First-principles data

La2AgAuO4 in P-1, -1% uniaxial deformation along [010] / PET-MAD-S 1.6 (machine-learned potential) / strain energy: 0.471 meV/atom / uniaxial stress (+ tensile, − compressive): -0.800 GPa
ordered CuGaSe0.5S1.5 in C2 / HSE06+D3 / calculated minimum vertical gap between the valence and conduction bands: 2.13 eV / calculated energy gap including spin-orbit interaction: 2.12 eV / density: 4.85 g/cm3 / energy relative to the most stable decomposition products: 4 meV/atom; vs experiment: CuGaSe0.5S1.5 (alloy, I-42d): optical gap 2.14 eV (temperature not clearly stated, probably 77 K, absorption)
Al2Ga2SiO8 in C2/m / DFT-LDA (remark: doubtful: it includes the strain energy of another functional's geometry) / mixing energy relative to Al4SiO8 and Ga4SiO8 in the C2/m structure: -17.11 meV/atom
Fe5Sn in Cmmm / PET-OMat-S (machine-learned potential) / B_0: 113 GPa
Ca2AgAu in Pmc2_1 / r2SCAN meta-GGA / V/N: 25.8 Å³ per atom
LaAl11 in I41/amd / r2SCAN meta-GGA / E_f: -0.12 eV/atom
Li2PbGeSe2S2 in Fmm2 / HSE06 hybrid DFT / lowest optical-branch frequency at the BZ center (negative for an imaginary mode): -47.60 cm⁻¹
wurtz-stannite Cu2MgSiSe4 / r2SCAN meta-GGA / V/N: 22.0 Å³ per atom; vs experiment: volume 21.98 Å³/atom (293 K, diffraction)
Mg2BiH in Pnma / r2SCAN shifted to the HSE06 gap + spin-orbit coupling / calculated absorption onset relative to the band gap: 0.50 eV / E_onset (direct absorption, α = 10/μm): 1.74 eV / direct absorption coefficient at 589 nm: 28 per μm / ideal solar cell efficiency η (thickness L = 0.5 μm, direct absorption): 15.8 %
ordered Cd0.25Hg0.75Te in Pmn2_1 / HSE06 hybrid DFT / calculated VBM–CBM gap: 0.32 eV
Rb2Co2PtS4 in Fmmm / r2SCAN shifted to the HSE06 gap / zero-frequency electronic refractive index: 2.42 / high-frequency dielectric constant: 5.88 / real part of the complex refractive index at 589 nm: 2.73 / birefringence Δn at long wavelengths: 0.265 / birefringence at 589 nm: 0.322 / E_onset (direct absorption, α = 1/μm): 2.26 eV
antiperovskite Sr3PbO in Pm-3m / r2SCAN+rVV10 / B_0: 49 GPa
Fe2Ni2Pd3 in C2/m / r2SCAN meta-GGA / single-crystal elastic constant C11: 254 GPa / single-crystal elastic constant C12: 166 GPa / single-crystal elastic constant C13: 121 GPa / single-crystal elastic constant C22: 236 GPa / single-crystal elastic constant C23: 152 GPa / single-crystal elastic constant C33: 289 GPa
NiP4O11 in P-1 / HSE06 hybrid DFT / high-frequency dielectric constant: 2.56 / refractive index: 1.60 / birefringence magnitude: 0.016 / electronic zero-frequency reflectivity R(0): 0.053 / electronic polarizability α_e: 16.0 Å³ per formula unit
NbVN2 in Imm2, +2.4% uniaxial deformation along [001] / PBEsol+DMFT / maximum dynamically screened moment of a d shell in the paramagnetic state: 0.087 Bohr magnetons / maximum short-time (τ = 0) d-shell moment: 1.670 Bohr magnetons / quasiparticle mass enhancement factor m*/m_b: 1.198
YZr2Rh3 in P4/mmm / r2SCAN meta-GGA / Bader volume averaged over Y sites: 15.3 Å3 / Bader volume averaged over Zr sites: 13.2 Å3 / Bader volume averaged over Rh sites: 23.2 Å3
amorphous Zr–Fe (65 at.% Zr and 35 at.% Fe) / r2SCAN meta-GGA (remark: a learned potential made the glass) / density: 6.883 g/cm3 / average number of nearest neighbors per atom: 12.39 / average bond distance: 3.006 Å / energy of formation ΔE_f: 0.096 eV/atom
ordered Cs0.5K0.5FeCl4 in C2/m / r2SCAN+U+rVV10 shifted to the HSE06 gap / E_onset (direct absorption, α = 1/μm): 3.78 eV / calculated absorption onset relative to the band gap: 0.13 eV / E_onset (direct absorption, α = 10/μm): 3.91 eV / direct absorption coefficient at 589 nm: 0.00 per μm / ideal solar cell efficiency η (thickness L = 0.5 μm, direct absorption): 0.3 %
MgZn2SSe2 in P3m1 / BEEF-vdW / V/N: 19.4 Å³ per atom
ZnHfN2 in I-42d, free carriers (electrons) / r2SCAN + spin-orbit coupling / maximum power factor per unit relaxation time (PF/τ) at room temperature: 3.3 ×10¹⁰ W/(m K² s) / maximum power factor per unit relaxation time (PF/τ) at 600 K: 12 ×10¹⁰ W/(m K² s) / maximum power factor per unit relaxation time (PF/τ) at 900 K: 24 ×10¹⁰ W/(m K² s)
NiPt3Pd8Tl4 in I4/mmm / MACE-MPA-0 (machine-learned potential) / V/N: 17.1 Å³ per atom
TiNb3C4 in Cmmm / G0W0@r2SCAN / G0W0 electron lifetime at 2 eV: 8.4 fs / G0W0 electron inelastic mean free path at 2 eV: 3.7 nm / G0W0 electron inelastic mean free path at 5 eV: 1.2 nm / inelastic lifetime τ of 2 eV holes in the G0W0 approximation: 12.6 fs / hole IMFP at 2 eV (G0W0): 9.4 nm
C5H9Al3FN2O12P3 in P-1 / r2SCAN+rVV10 / nearest-neighbour H–C distance: 1.08 Å / nearest-neighbour N–C distance: 1.33 Å / nearest-neighbour P–O distance: 1.51 Å / nearest-neighbour Al–O distance: 1.73 Å / nearest-neighbour Al–F distance: 1.86 Å
BaCuF5 in Immm / HSE06 hybrid DFT / calculated VBM–CBM gap: 2.47 eV
TaPt4Be3 in P4/mmm / r2SCAN meta-GGA / V/N: 12.5 Å³ per atom
amorphous SiTiAlPOx (Si:Ti:Al:P = 67:15:10:8) / r2SCAN with HSE06's shift (remark: a learned potential made the glass) / calculated optical gap E_opt from Tauc extrapolation: 4.716 eV / RI at 633 nm: 1.583
HfMoInN in P-3m1 / r2SCAN+D3(BJ)-ATM / electronic DOS in a window of about ±0.2 eV centered on the Fermi energy: 0.642 states/eV per atom
Zn3WN4 in Pmn2_1, Mn substituting for Zn (Mn_Zn), Wyckoff position 4b at (0.25, 0.33, 0.5) / r2SCAN with HSE06 band edges / full width at half maximum of the emission band at room temperature for electron capture at charge +1: 0.49 eV
Ti2Sn3O10 in Cmm2, free carriers (electrons) / r2SCAN + spin-orbit coupling / Seebeck coefficient (1e+18 cm⁻³ doping, 900 K): -684 μV/K / Seebeck coefficient (1e+19 cm⁻³ doping, 900 K): -486 μV/K / Seebeck coefficient (1e+20 cm⁻³ doping, 900 K): -290 μV/K / Seebeck coefficient (1e+21 cm⁻³ doping, 900 K): -118 μV/K
MnZnGa in Cmcm / r2SCAN meta-GGA / calculated VBM–CBM gap: 0.00 eV
ullmannite-type IrSbSe in P2_13, vacant Se site (Va_Se) / r2SCAN with HSE06 band edges (remark: further charges may be stable) / unpaired electron number in the q = +2 state: 0.00 / unpaired electron number in the q = +1 state: 1 / unpaired electron number in the q = 0 state: 0.00 / unpaired electron number in the q = -1 state: 1
film of Rh(111) on fluorite-structured SrF2(111) / r2SCAN+rVV10 (remark: this method failed a lab check: a work of adhesion's change between two substrates) / W_sep: 0.59 J/m² / work of adhesion (limited to the metal's work of cohesion): 0.59 J/m² / equilibrium contact angle: 141 °